Calculated properties

* IrNiRu2 (P-6m2): PET-OMAD-S (machine-learned potential) (remark: without LO-TO splitting) highest Γ-point phonon frequency 259 cm^-1
* fluorite-type Ga2Pt, [110], [001] shear strain component = +3.38%: PBE+SOC electronic density of states near the Fermi level (within about 0.2 eV) 0.380 states/eV per atom, average Fermi velocity 9.984 10⁵ m/s
* bismuth(III) fluoride (BiF3) (P63/mmc), temperature: 300: PET-OMAD, anharmonic (SCPH), at 300 K (on a structure that the potential relaxed and DFT didn't) V(300 K) from SCPH with an ML potential 13.10 Å³ per atom; vs measured: BiF3 (Fm-3m): volume 12.09 Å³/atom (295 K, diffraction)
* B2 RhAl (Pm-3m): LDA average volume per atom 12.8 Å³ per atom
* SrFe2Se4 (I4/m): r²SCAN density ρ 4.77 g cm⁻³, energy of cohesion 3.96 eV atom⁻¹
* bcc elemental sodium, (110) plane strained biaxially by -1%: GGA-PBE electronic density of states near the Fermi level (within about 0.2 eV) 0.455 states/eV per atom, average Fermi velocity 10.76 10⁵ m/s, ħω_p (directional average) 6.055 eV, direction-averaged ρλ 13.92 10⁻¹⁶ Ω m²; vs measured: unstrained Na (Im-3m): plasma energy 5.7 eV (by fitting optical data)
* BeLi6O4 (Pban), temperature: 300, bands: hse06, carriers: holes, doping: 19: strained cells' stresses (r2SCAN) P-wave modulus M as provided to AMSET 187 GPa
* AgCl2Li (Pmn21): r²SCAN maximum thickness-extensional electromechanical coupling k_t² 16.4 %, maximum longitudinal piezoelectric strain coefficient 64.7 pC/N, piezoelectric coefficient e_33 along the direction of its maximum 0.55 C/m2, largest g_33 over all crystal orientations 621.5 mV m/N, hydrostatic piezoelectric charge coefficient 5.8 pC/N, maximum shear-mode piezoelectric charge coefficient 85.4 pC/N
* F6Fe2Na (C2): r2SCAN+U (remark: the magnetic order is undecided) net spin moment 0.50 Bohr magnetons per atom
* CoRuSi2 (P4/mmm): WC electronic density of states near the Fermi level (within about 0.2 eV) 0.456 states/eV per atom, average Fermi velocity 3.910 10⁵ m/s
* MnN2Na2 (Ibam): r²SCAN net spin moment 0.00 Bohr magnetons per atom
* CaMg2AsBi (P3m1): PET-OMAD-S (machine-learned potential) lowest zone-center optical phonon frequency (negative if imaginary) 82.12 cm^-1
* PN2H (R3): r2SCAN+rVV10 density ρ 2.46 g cm⁻³, energy above the lowest-energy combination of other phases 25 meV atom⁻¹, energy of cohesion 4.36 eV atom⁻¹
* chalcostibite copper antimony disulphide: r²SCAN density ρ 4.93 g cm⁻³, energy of cohesion 3.41 eV atom⁻¹; vs measured: density 4.959 g/cm³ (chalcostibite, natural mineral, specific gravity)
* ordered Ga0.5Al0.5P0.75As0.25 (P3m1): PET-OMat-S (machine-learned potential) average volume per atom 21.5 Å³ per atom
* AgBr2Cs (Cmcm): r²SCAN enthalpy of formation -1.26 eV atom⁻¹
* Ti3Pd3BeSi2 (P-62m): r²SCAN enthalpy of formation -0.75 eV atom⁻¹
* ordered Rb0.5Na0.5YTe2 (R-3m): r²SCAN density ρ 4.78 g cm⁻³, energy above the lowest-energy combination of other phases 2 meV atom⁻¹, energy of cohesion 4.02 eV atom⁻¹
* RbAg2As (I41/amd): r2SCAN+rVV10 density ρ 4.85 g cm⁻³, energy above the lowest-energy combination of other phases 182 meV atom⁻¹, energy of cohesion 2.68 eV atom⁻¹
* Bi2CuO5Pb (P-1): r²SCAN largest atom-resolved magnetic moment 0.62 μ_B, magnetic polarization J 0.00 T, FM stabilisation energy against the most favourable competing order -11 meV per magnetic atom
* Cu2MnGeS4 (Pmn21): r²SCAN enthalpy of formation -0.59 eV atom⁻¹
* GaScIn2N4 (R3m): GGA-PBEsol lowest zone-center optical phonon frequency (negative if imaginary) 90.94 cm^-1, average κ_L at 300 K 4.069 W/mK, lattice thermal conductivity κ_⊥ (normal to c) at 300 K 4.596 W/mK, lattice thermal conductivity (κ_xx + κ_yy + κ_zz)/3 at 300 K with one isotope per element 4.076 W/mK
* AuInPdSn (P3m1): SevenNet-0 (machine-learned potential) Voigt–Reuss–Hill shear modulus 11.40 GPa, E_Hill 32.64 GPa, C11 85.94 GPa, C12 76.43 GPa, C13 65.96 GPa, C33 132.5 GPa
* IrLiS2 (Fd-3m): r²SCAN net spin moment 0.00 Bohr magnetons per atom
* ordered Ba0.5Sr0.5Pd2As2 (Cmmm): GGA-PBEsol enthalpy of formation -0.79 eV atom⁻¹
* ordered Cs0.8Rb0.2F (C2/m): GGA-PBE average electron effective mass 0.43 m0
* Be2F7Sc (C2/m): r²SCAN density ρ 1.95 g cm⁻³, energy of cohesion 5.54 eV atom⁻¹
* Sc2InGaN4 (Cmmm): GGA-PBEsol enthalpy of formation -0.99 eV atom⁻¹
* SrOsO4(OH)2 (P1): HSE calculated direct band gap 2.85 eV
* tantalum disulphide (TaS2) (R-3m), 2D form, 5L: optB88-vdW (remark: doubtful: it includes the strain energy of another functional's geometry) energy of cleavage 0.40 J/m^2
* molybdenum hemicarbide (Mo2C) (Pbcn), (010) surface, 9.0 Å thick: LDA (VWN) electronic density of states near the Fermi level (within about 0.2 eV) 0.709 states/eV per atom
* CCd2F2N2 (P2/m): GGA-PBEsol density ρ 5.06 g cm⁻³